Neon (Ne)'s ionization potential is 21.56 eV.

Tables give the ionization potential of samarium (Sm) as 5.64 eV.

Lr's ionization potential is 4.96 eV.

In the gas phase, uranium (U) has an ionization potential of 6.19 eV as a free atom.